## ZnCl2 in P42/nmc
r2SCAN+rVV10 results
calculated bandgap energy: 4.42 eV

## magnesium zirconium oxide MgZr<sub>6</sub>O<sub>12</sub> in R-3
HSE06 results
calculated bandgap energy: 0.00 eV

## cesium strontium phosphide CsSrP in P4/nmm
r²SCAN results
calculated bandgap energy: 1.65 eV

## Mg(SH)Cl in P63mc
r2SCAN+rVV10 results
calculated bandgap energy: 4.14 eV

## YPb<sub>3</sub> intermetallic in Pm-3m
rev-vdW-DF2 results
calculated bandgap energy: 0.00 eV
experiment: band gap 0 eV (L1_2, a metal, no gap)

## monoclinic potassium chlorate
r2SCAN0 results
calculated bandgap energy: 8.43 eV
experiment: band gap 8.0 eV (reflection and photoemission yield spectra)

## double antiperovskite Na<sub>6</sub>OSI<sub>2</sub>
HSE06 results
calculated bandgap energy: 3.46 eV

## La<sub>6</sub>NO<sub>5</sub> (010) in C2/m, 16.3 Å film
r²SCAN results
calculated bandgap energy: 0.00 eV